Computed values

Formula & Symmetry & Case & Theory & Result & experimental value \\
\hline
BaRhGe & P4/nmm, tetragonal & - & r²SCAN+rVV10 & hull distance 0.0 meV/atom; crystal binding energy relative to isolated atoms 4.80 eV/atom; D(E$_F$) 0.43 per eV per atom; unrenormalized Sommerfeld coefficient γ$_0$ 3.06 mJ/(mol K²); crystal density 6.14 g/cm³ & - \\
Ti$_2$WHf$_3$ & P4/mmm, tetragonal & - & PBEsol+DMFT & electronic specific heat coefficient 32.088 mJ/(mol K²) & - \\
La2Ni2In & P4/mbm & - & r²SCAN & superconducting gap Δ 0.41 meV; spread in the pairing gap Δ 24 %; London penetration depth λ$_L$ 70 nm; coherence length ξ 120 nm; γ (with electron-phonon mass enhancement) 14 mJ/(K² mol of formula units); density of states at the Fermi level for both spins 0.69 per eV per atom & Sommerfeld coefficient 13 mJ/(mol K²) (from 1 to 4 K, from the heat capacity, on single crystals) \\
RhCo7 & Fm-3m & on the lattice of RhCu7 & PBEsol+DMFT & electronic specific heat coefficient 143.28 mJ/(mol K²) & - \\
Cu$_2$NiCo & P4/mmm, tetragonal & - & PBEsol+DMFT & electronic specific heat coefficient 106.00 mJ/(mol K²) & - \\
TaOsTe$_4$ & Pmn2$_1$, orthorhombic & - & r²SCAN+rVV10 & hull distance 7 meV/atom; crystal binding energy relative to isolated atoms 4.78 eV/atom; D(E$_F$) 0.36 per eV per atom; unrenormalized Sommerfeld coefficient γ$_0$ 5.04 mJ/(mol K²); crystal density 9.34 g/cm³; ΔH$_f$ (incl. SOC) -0.278 eV/atom & - \\
HfZrPdZn & P4mm, tetragonal & - & r²SCAN & hull distance 73 meV/atom; crystal binding energy relative to isolated atoms 4.84 eV/atom; D(E$_F$) 0.70 per eV per atom; unrenormalized Sommerfeld coefficient γ$_0$ 6.56 mJ/(mol K²); crystal density 10.04 g/cm³; ΔH$_f$ (incl. SOC) -0.431 eV/atom & - \\
L12 Ni3Sn & Pm-3m & - & r²SCAN & hull distance 6 meV/atom; crystal binding energy relative to isolated atoms 4.43 eV/atom; D(E$_F$) 0.53 per eV per atom; unrenormalized Sommerfeld coefficient γ$_0$ 5.04 mJ/(mol K²); crystal density 9.76 g/cm³; ΔH$_f$ (incl. SOC) -0.128 eV/atom & Ni3Sn (MgCd3 type, P63/mmc): formation enthalpy -24.6 kcal/mol (298 K); Ni3Sn (P63/mmc): Sommerfeld coefficient 9 mJ/(mol K²) (from the heat capacity, on a polycrystal) \\
MnSiAl$_2$ & I4/mmm, tetragonal & - & PBEsol+DMFT & electronic specific heat coefficient 58.56 mJ/(mol K²) & - \\
WCr$_2$ & - & (001) slab, ~13 Å thick, outermost Cr replaced by V & PBEsol+DMFT & electronic specific heat coefficient 16.554 mJ/(mol K²) & - \\
BaB$_2$S$_4$ & Cc, monoclinic & - & r²SCAN & vibrational entropy at 50 K 23.8 J/(mol K); vibrational entropy at 100 K 60.9 J/(mol K); vibrational entropy at 200 K 123.9 J/(mol K); vibrational entropy at 298 K 172.9 J/(mol K); vibrational entropy at 600 K 277.2 J/(mol K); vibrational entropy at 1000 K 361.9 J/(mol K) & - \\
cubic calcium difluoride (CaF2) & - & - & r²SCAN, quasi-harmonic to first order, at constant pressure, with the electrons' part, if any & constant-pressure heat capacity C$_p$ at 300 K computed with the r2SCAN functional 67.5 J/(mol K) & heat capacity 69.3 J/(mol K) (313 K) \\